At the r2SCAN level, AgYPo$_{2}$ (space group Fd-3m) shows a crystallographic density D$_{x}$ of 8.092 g/cm3, a ⟨d$_{NN}$⟩ of 3.146 Å and an a of 12.64 Å. At the PBEsol level, Ba$_{2}$PBr (space group R-3m) (remark: doubtful) shows an ε(0) of 15.1. At the r2SCAN+rVV10 level, the (001) surface of C12H8Cl2FeN4 (space group P21/c) (ending in half a plane of H over half a plane of H, C, CH, C, Cl, N, H, N, C, C, FeC2, C, C, N, H, N, Cl, C, CH, C, 2 H, 2 H and C) shows a γ$_{surf}$ of 0.12 J m⁻². According to r2SCAN with HSE06 band edges, interstitial Re in LiBa2ReN4 (space group P21/m) has a (2+/+) defect level below the bottom of the conduction band of 1.17 eV. According to r2SCAN, RbAgTcF$_{6}$ (space group P-31c) has a computed smallest direct band-gap energy E$_{g}$,dir of 3.07 eV. According to r2SCAN, Rb$_{2}$TlPaF$_{8}$ (space group I-4m2) has a n(Pa 6d) per atom summed over filled states of 1.3, a DOS-weighted average of E − E$_{VBM}$ over occupied Pa 6d states of -3.68 eV, a n(Pa 5f) per atom summed over filled states of 1.3, a DOS-weighted average of E − E$_{VBM}$ over occupied Pa 5f states of -2.61 eV, a n(F 2p) per atom summed over filled states of 5.5 and a DOS-weighted average of E − E$_{VBM}$ over occupied F 2p states of -2.43 eV. According to PBEsol+DMFT, Sc2NiIn (space group P4/mmm) has a computed band-gap energy of 0.00 eV. According to r2SCAN+U, CoGaCr2O6 (space group R3) has a CBM effective mass of 2.90 m_0. According to PET-OMat-S (machine-learned potential), Sc$_{5}$Co$_{4}$Cu (space group P4/mmm) has a formation energy per atom of -0.35 eV atom⁻¹. At the r2SCAN+rVV10 with HSE06 band edges level, Te incorporated on the Sb sublattice in Sr$_{5}$Al$_{2}$Sb$_{6}$ (space group Pnma) (defect on 8d at 0.17, 0.56, 0.17, under the growth conditions where it forms most easily) (remark: further charges may be stable) shows a formation energy with the Fermi level at midgap of 1.20 eV. According to r2SCAN, Sc4IrCl4 (space group C2/c) has a Sc 3d partial density of states at the Fermi level per eV per Sc atom of 0.80, an Ir 5d partial density of states at the Fermi level per eV per Ir atom of 0.19 and a Cl 3p partial density of states at the Fermi level per eV per Cl atom of 0.017. At the LDA (VWN) level, L10 NiFe (space group P4/mmm) (+2.25% uniaxial strain along [110]) shows a net spin moment of 1.56 μB/atom. Experiment gives unstrained Fe0.5Ni0.5 (alloy, Fm-3m) a saturation moment per atom of 1.65 μB (magnetisation). At the HSE06 level, Br incorporated on the O site in a-Hf$_{18.18}$Si$_{18.18}$N$_{18.18}$O$_{45.45}$ (site-averaged) (remark: this method failed its lab check in oxides; a learned potential made the glass; only 1 of 6 sites gave a value) shows a defect U_eff, charge state 0 of 0.43 eV. According to r2SCAN+U+rVV10, RbCuCl3 (space group C2/c) has a computed smallest direct band-gap energy E$_{g}$,dir of 1.40 eV. At the r2SCAN level, V in the Al matrix (T = 600 K) shows a grain-boundary segregation free energy ΔG$_{seg}$ of -0.213 eV, a strongest segregation energy of -0.367 eV and a ΔV per solute atom of -3.06 Å3. According to r2SCAN, NiSiTe (space group Pca21) has a volume of 17.7 Å^3/atom. According to r2SCAN+rVV10, chalcopyrite ZnSiSb$_{2}$ has a net spin moment of 0.00 μB/atom. At the r2SCAN level, K2LiAlP2 (space group Ibam) shows a CBM effective mass of 0.59 m_0. According to r2SCAN+rVV10 shifted to the HSE06 gap, RbAgCdSe$_{2}$ (space group Cmme) has an index of refraction along a at a wavelength of 589 nm of 2.47, a refractive index n$_{b}$ at 589 nm of 2.56 and a refractive index n$_{c}$ at 589 nm of 2.45. According to r2SCAN, SrCa$_{2}$(TeO$_{3}$)$_{3}$ (space group P2$_{1}$) has a ΔE$_{hull}$ of 6 meV/atom, a cohesive energy of the solid of 4.68 eV atom⁻¹, a crystallographic density D$_{x}$ of 4.33 g/cm3 and a ΔH$_{f}$ (incl. SOC) of -2.109 eV atom⁻¹. At the MS0 level, ordered MgS$_{0.5}$Te$_{0.5}$ (space group Cm) shows a volume of 27.9 Å^3/atom. According to r2SCAN, WCo4IrB2 (space group P21/m) (remark: the magnetic order is undecided) has a net spin moment of 0.00 μB/atom. At the r2SCAN level, Sr$_{2}$CaP$_{2}$ (space group Cmc2$_{1}$) (remark: signs depend on the cell's orientation) shows a SHG tensor component d$_{33}$ of 6.45 pm/V, a SHG tensor component d$_{32}$ of -6.06 pm/V and a SHG tensor component d$_{31}$ of -2.49 pm/V. At the HISS level, Ta$_{2}$MoN$_{3}$ (space group R32) (under uniaxial strain of +2% in the [0001] direction) shows a computed band-gap energy of 0.00 eV. At the r2SCAN + spin-orbit coupling level, conduction electrons in La$_{6}$Al$_{2}$GeS$_{14}$ (space group P3) shows a maximum S²σ/τ at 300 K of 11 ×10¹⁰ W/(m K² s), a maximum S²σ/τ at 600 K of 15 ×10¹⁰ W/(m K² s) and a maximum S²σ/τ at 900 K of 15 ×10¹⁰ W/(m K² s). According to r2SCAN, YSn$_{3}$ (space group I4/mmm) has a formation energy per atom of -0.37 eV atom⁻¹. In the lab, YSn3 (Pm-3m) shows a formation enthalpy of -209.2 kJ/mol, or -0.5421 eV/atom (calorimetry). According to r2SCAN+rVV10, BaYAuTe$_{2}$S (space group Cmcm) has a linear pressure coefficient of E$_{g}$ of -52.0 meV/GPa, a computed band-gap deformation potential dE_g/d ln V of 2.61 eV, a computed hydrostatic deformation potential of the lowest direct gap (dE/d ln V) of 1.42 eV and a B of 50.1 GPa. At the r2SCAN level, MoOsB$_{4}$ (space group Pmmn) shows a shear modulus G of 267 GPa and an E-modulus of 630 GPa. According to r2SCAN+U, RaMnF4 (space group Cmc21) has an electric field gradient (EFG) V$_{zz}$ at radium nuclei of 29.1 ×10²¹ V/m², a Ra quadrupolar asymmetry parameter η$_{Q}$ of 0.26, an electric field gradient (EFG) V$_{zz}$ at manganese nuclei of 2.26 ×10²¹ V/m², a Mn quadrupolar asymmetry parameter η$_{Q}$ of 0.73, an absolute value of the nuclear quadrupole coupling constant of manganese of 18.0 MHz and a maximum manganese nuclear quadrupole resonance (NQR) frequency of 4.98 MHz. At the r2SCAN+rVV10 level, PbAlCl$_{5}$ (space group C2/c) shows a formation energy per atom of -1.60 eV atom⁻¹. At the HSE06 + spin-orbit coupling level, holes in the valence band of marcasite-type ruthenium diphosphide shows a maximum S²σ/τ at 300 K of 16 ×10¹⁰ W/(m K² s), a maximum S²σ/τ at 600 K of 51 ×10¹⁰ W/(m K² s) and a maximum S²σ/τ at 900 K of 100 ×10¹⁰ W/(m K² s). At the HSE06 level, CuNi$_{2}$IO$_{6}$ (space group R3) (remark: doubtful: the cells may be in different spin or electronic states, so their differences needn't come from the stated change) shows a max. atomic spin moment m$_{s}$ of 1.694 Bohr magnetons.